According to r²SCAN, ordered Mg0.5Cd0.5S (space group I41/amd, No. 141) has an electron mass (in the ab plane) of 0.27 m_e and an electron mass (along c) of 0.58 m_e.

According to r²SCAN, Li2DyYS4 (space group P2/m) has a hole mass (normal to the bc plane) of 0.45 m_e, a hole mass (along b) of 2.2 m_e and a hole mass (along c) of 2.2 m_e.

At the r²SCAN level, a (0001) film of Au3Cu (about 12 Å thick ({0001} on the underlying hexagonal axes)) shows a work function of 5.20 eV.

At the r2SCAN+U level, CaMo3O(PO4)3 (space group P21/m, No. 11) shows an energy above hull of 43 meV/atom and a density of 4.01 g/cm³.

According to r²SCAN, ZrNi2Al5 (space group I4/mmm, No. 139) has a plasma energy of 4.2 eV, a root mean square Fermi speed of 0.58 ×10⁶ m/s, a coupling weighted logarithmic mean phonon energy of 23 meV, a coupling weighted root mean square phonon energy of 28 meV, a lambda times mean square phonon energy of 160 meV² and a phonon energy below which half of lambda lies of 22 meV.

According to GGA-PBEsol, Y2OsPt3Si4 (space group P-4m2) (-2.4% biaxial strain in the (001) plane) has a density of states within about 0.2 eV of the Fermi level of 0.369 states/eV per atom, an energy relative to the unstrained cell of 16.30 meV/atom and a mean in-plane stress, positive in tension of -6.394 GPa.

At the r2SCAN+rVV10 shifted to the HSE06 gap level, K2CeBr2Cl4 (space group C2/m, No. 12) shows a refractive index at long wavelengths of 1.80, an electronic permittivity of 3.25, a refractive index at 589 nm of 1.88, a birefringence at long wavelengths of 0.073, a birefringence at 589 nm of 0.106 and a Abbe number of 12.

According to r²SCAN, Y8RuCu2 (space group C2/m, No. 12) has a shortest distance between two atoms of 2.732 Å.

At the r2SCAN with spin–orbit coupling level, Ba2SrCaTe4 (space group P2/m) shows a undoped conductivity over relaxation time (best conducting, 900 K) of 0.00030 ×10¹⁸ per Ω m s, a undoped conductivity over relaxation time (second, 900 K) of 0.00029 ×10¹⁸ per Ω m s and a undoped conductivity over relaxation time (third, 900 K) of 0.00029 ×10¹⁸ per Ω m s.

At the r2SCAN with spin–orbit coupling level, p-type transport in Ga2S3 (space group R-3m, No. 166) (remark: The undoped crystal's own electrons and holes change the coefficient by 10 μV/K or more up to 10¹⁹ per cm³ at 600 K and up to 10²⁰ at 900 K, and the second set's often at heavier doping and lower temperature too. Those values, of which some even have their sign reversed, hang on the gap, and on giving electrons and holes the same relaxation time. r2SCAN usually makes a gap too narrow) shows a Seebeck coefficient at 900 K (doping 1e+18 per cm³) of -157 μV/K, a Seebeck coefficient at 900 K (doping 1e+20 per cm³) of 371 μV/K and a Seebeck coefficient at 900 K (doping 1e+21 per cm³) of 214 μV/K.

At the r²SCAN level, quaternary Heusler MnCoRhSn shows a site moments (Mn) of 3.72 μB, a site moments (Co) of 1.40 μB, a site moments (Rh) of 0.28 μB and a site moments (Sn) of -0.05 μB.

According to r2SCAN+rVV10, C2PN3Cl4 (space group Cmcm, No. 63) has an electron mass (along c) of 3.9 m_e, an electron mass (along b) of 6.6 m_e and an electron mass (along a) of 10 m_e.

At the GGA-PBEsol level, a neutral Ta vacancy (site 3 of 5) in Ta5VC3 (space group P3m1) (36-atom cell) shows a density of states within about 0.4 eV of the Fermi level of 0.482 states/eV per atom.

According to r²SCAN, La6Rh2PtN (space group R3, No. 146) has a reflectance (450 nm) of 40 %, a reflectance (550 nm) of 44 %, a reflectance (633 nm) of 46 % and a reflectance (650 nm) of 46 %.

According to r²SCAN, Nd2Re3B6 (space group C2/c) has a shear modulus of 129 GPa, a Young's modulus of 324 GPa, a Poisson ratio of 0.26, a density of 11.1 g/cm³, a hydrostatic bulk modulus of 225 GPa and a universal anisotropy index of 0.12.

At the HSE06 level, ordered Cd0.8Hg0.2S (space group R3m, No. 160) (at 8 GPa) shows a lowest optical phonon at the zone centre (negative if imaginary) of 15.29 cm⁻¹.

According to r2SCAN+rVV10, a film of Ti2GaN(0001) (P63/mmc) on SrAg5(0001) (P6/mmm) has a work of separation of 3.22 J/m², a shortest distance across of 2.84 Å and a contact potential of 0.78 eV.

According to r²SCAN, Ba3AlO5 (space group I4/mcm, No. 140) has a states at the Fermi level of 0.51 per eV per atom.

According to r2SCAN+rVV10, BiAuO2 (space group P21/m, No. 11) (at 600 K) has a cubic forces at classical thermal displacements percent of harmonic of 25, a four phonon percent of heat carrying phonons scattering of 16 and a tunnelling percent of conductivity of 12.

According to r2SCAN+rVV10 with HSE06 band edges, a Pt(111) (Fm-3m)/SrSb2O6(10-11) (P-31m) stack (remark: this method failed a lab check: a barrier's change between two metals on one substrate) has an electron barrier of 1.71 eV and a hole barrier of 3.15 eV.

At the r²SCAN level, double perovskite Sr2LuIrO6 shows a log moment slope with log volume of 0.05 and a hydrostatic bulk modulus of 159 GPa.

At the r2SCAN0 level, tetragonal CsPb2Br5 (space group I4/mcm) shows a bulk modulus of 14 GPa. In the lab, CsPb2Br5 (I4/mcm) shows a bulk modulus of 11.5 GPa (tetragonal layered, high-pressure diffraction).

According to LDA, WCo7 (space group Fm-3m, No. 225) has a density of states within about 0.2 eV of the Fermi level of 1.272 states/eV per atom, a spin polarisation near the Fermi level of -20.53 %, a shear modulus (Hill average) of 130.6 GPa, a Young's modulus (Hill average) of 338.0 GPa, an elastic constant C11 of 367.0 GPa and an elastic constant C12 of 226.8 GPa.

According to HSE06 with spin–orbit coupling, p-type transport in Cs2Pb(NO3)2Cl2 (space group I41/amd, No. 141) has a Seebeck coefficient at 300 K (doping 1e+18 per cm³) of 464 μV/K, a Seebeck coefficient at 300 K (doping 1e+19 per cm³) of 266 μV/K and a Seebeck coefficient at 300 K (doping 1e+20 per cm³) of 80 μV/K.

At the sX-LDA level, FeMoSe4Cl (space group P4/nmm) shows a largest spin moment on one atom of 4.299 μB.

According to r²SCAN, ScAuSb2 (space group Cm, No. 8) has an electrons per atom (filled shells, Sc 3d) of 1.9, a band centre from the Fermi level (filled shells, Sc 3d) of -2.06 eV, an electrons per atom (filled shells, Au 5d) of 9.6, a band centre from the Fermi level (filled shells, Au 5d) of -4.91 eV, an electrons per atom (filled shells, Sb 5s) of 1.7 and a band centre from the Fermi level (filled shells, Sb 5s) of -9.32 eV.

At the r²SCAN level, a (201) slab of Sr2CaAg2 (space group P4/mbm, No. 127) (Ag-terminated, with Sr beneath) shows a work function of 2.80 eV.

At the r2SCAN+U level, the random-alloy phase of Y2Mo0.5Mn1.5O7 (space group Fd-3m, No. 227) shows a mixing energy of -6.1 meV/atom, an interaction parameter of -0.180 eV per shared site, a net spin moment of 0.50 μB/atom, a density of 5.49 g/cm³ and a volume above Vegard's law of 1.3 %.

At the r2SCAN+rVV10 with HSE06 band edges level, Se-site N (N(Se)) in ordered Mg0.5Zn0.5Se (space group R3m, No. 160) (site 3a at 0 0 0.62) (remark: further charges may be stable) shows a zero phonon line (electron capture at charge 0) of 2.22 eV, a relaxation energy (electron capture at charge 0) of 0.60 eV, a mean phonon energy (electron capture at charge 0) of 17 meV, a lower bound on the Huang Rhys factor (electron capture at charge 0) of 35.4, a classical barrier to nonradiative capture (electron capture at charge 0) of 1.08 eV and an emission peak if radiative (electron capture at charge 0) of 1.61 eV.

At the r²SCAN level, Ca3Ni6PtC2 (space group R-3m, No. 166) shows a formation energy of -0.31 eV/atom.

According to r²SCAN, Hg3(AsO4)Br (space group P213, No. 198) has a nearest neighbours (As–O) of 1.68 Å, a nearest neighbours (Hg–O) of 2.24 Å and a nearest neighbours (Hg–Br) of 2.97 Å.

According to r2SCAN with HSE06 band edges, Cu at an interstitial site (Cu(i)) in YF3 (space group P63/m, No. 176) (remark: further charges may be stable) has a unpaired electrons (charge +3) of 2, a unpaired electrons (charge +2) of 1, a unpaired electrons (charge +1) of 0.00, a unpaired electrons (charge 0) of 1 and a unpaired electrons (charge -1) of 0.00.